Q: What does r²SCAN give for CuHfSi2 (P4/nmm)?
A: The pressure coefficient dω/dp of the highest optical phonon is 4.0 cm-1/GPa, the γ_i of the highest-frequency mode is 1.59, the smallest Gruneisen parameter of phonon modes at 50 cm-1 and above is 1.12 and the elastic bulk modulus is 141 GPa.

Q: What does r2SCAN+rVV10 give for CdSe (P42/mnm)?
A: The electron effective mass is 0.12 m_0.
Experimentally, CdSe (P63mc) has an electron mass of 0.13 m_e (at Γ).

Q: What does r2SCAN+rVV10 give for Cs5NpS6 (C2/m)?
A: The heat of formation is -1.33 eV atom⁻¹.

Task: estimate the r2SCAN+U result for HfVF6 (Fm-3m).
Answer: VB1–VB2 splitting in the spin channel of the VBM 0.00 eV

Q: What does r2SCAN+rVV10 give for SrThBr6 (Pmma)?
A: The main component V_zz of the EFG tensor at Sr is 2.51 ×10²¹ V/m², the η_Q(Sr) is 0.40, the Sr quadrupolar coupling magnitude is 18.5 MHz, the position of the highest-frequency peak in the strontium NQR spectrum is 3.04 MHz, the main component V_zz of the EFG tensor at Th is 15.3 ×10²¹ V/m² and the η_Q(Th) is 0.63.

Q: What does HSE06+SOC give for the Zn0.6875Cd0.3125Se/Zn0.5625Cd0.1875Mg0.25Se heterojunction on a (001) Zn0.75Cd0.25Se substrate?
A: The band offset CBM(second layer) − CBM(first layer) is 0.207 eV, the band offset VBM(first layer) − VBM(second layer) is 0.209 eV, the computed band gap of the first layer is 1.91 eV and the computed band gap of the second layer is 2.32 eV.

Task: estimate the r²SCAN result for Ge3IrSc3 (Pnma).
Answer: ρλ along the worst axis 56.8 ×10⁻¹⁶ Ω m²

Q: What does r2SCAN, for one domain at 0 K give for Mg3MnS4 (P-43m)?
A: The absolute value of the piezoelectric charge constant d_33 along the c axis is 0.0 pC/N.

Q: What does r²SCAN give for marcasite FeS2 ((001) in-plane biaxial strain of +0.75%)?
A: The mean atomic volume is 13.6 Å³ per atom.
As measured, unstrained FeS2 (Pnnm) has a volume of 13.61 Å³/atom (diffraction).

Task: estimate the r2SCAN+U result for NiO4S (Pmn21) (temp. 600 K).
Answer: lattice contribution to the thermal conductivity parallel to a 3.2 W m⁻¹ K⁻¹, lattice contribution to the b-axis thermal conductivity 3.1 W m⁻¹ K⁻¹ and phonon thermal conductivity parallel to c 3.4 W m⁻¹ K⁻¹

Q: What does r²SCAN give for Ga3Al2 (Fdd2)?
A: The N(E_F) is 0.36 per eV per atom.

Task: estimate the r2SCAN+SOC result for holes in Bi2F4O (C2/c).
Answer: thermopower S with 1e+18 carriers/cm³ at 900 K 802 μV K⁻¹, thermopower S with 1e+19 carriers/cm³ at 900 K 603 μV K⁻¹, thermopower S with 1e+20 carriers/cm³ at 900 K 405 μV K⁻¹ and thermopower S with 1e+21 carriers/cm³ at 900 K 208 μV K⁻¹

Task: estimate the r²SCAN result for Cd3HgTe4 (I-42m) (remark: signs depend on the cell's orientation).
Answer: SHG coefficient d14 -135 pm/V

Q: What does r²SCAN give for Cl6CsNa2Y (R3)?
A: The static dielectric constant κ is 6.1.

Task: estimate the HSE06 result for K3CuF6 (P-1).
Answer: computed lowest direct bandgap 4.38 eV

Q: What does optB86b-vdW give for Al8IrNi2Rh4Ru (Imm2) (remark: doubtful: it includes the strain energy of another functional's geometry)?
A: The heat of formation is -0.89 eV atom⁻¹.